Computed values

According to HSE06, the Hf-vacancy pair (HfY–VY) in cubic Y2O3 (Ia-3, cubic) has a net spin magnetic moment m_s at defect charge -2 of 0 μB.
At the r²SCAN level, tetragonal ZrF4 (remark: without LO-TO splitting) shows a highest Γ-point phonon frequency of 631 cm^-1.
According to r²SCAN+U, tetragonal CsRbFeF6 (I-4m2, tetragonal) has a net magnetization of 0.44 Bohr magnetons per atom.
At the r²SCAN-L level, CaF2 (Fm-3m) shows an average volume per atom of 13.4 Å³/atom. Measurements on it find a volume of 13.59 Å³/atom (diffraction).
At the r²SCAN level, Se substituting for Ge at the PdGe(001)/Ge(111) interface (1.2 × 10¹⁴ atoms per square centimeter) (remark: an idealized interface; this method failed its lab check) shows a relative energy (Ge site in bulk-like PdGe vs. main interface site) of 1.36 eV.
According to r²SCAN, trigonal FePt2O6 (P-31m, trigonal) has a saturation magnetization of 0.12 T and a spin polarization at E_F of -84 %.
At the r²SCAN level, trigonal Th2N2Se (P-3m1, trigonal) (calculated at 300 K) shows a force from third-order IFCs as % of that from second-order IFCs at classical thermal displacements of 12, a four-phonon percentage of the total scattering rate of heat-carrying phonons of 6 and a wave-like tunneling share of κ_L in percent of 0.00.
According to r²SCAN, cubic NbRh3 (Pm-3m, cubic) has an α_V/3 at 100 K of 5.1 ppm/°C, an α_V/3 at 200 K of 7.3 ppm/°C, an α_V/3 at room temperature of 7.9 ppm/°C, an α_V/3 at 400 K of 8.1 ppm/°C, an α_V/3 at 500 K of 8.3 ppm/°C and an α_V/3 at 700 K of 8.4 ppm/°C.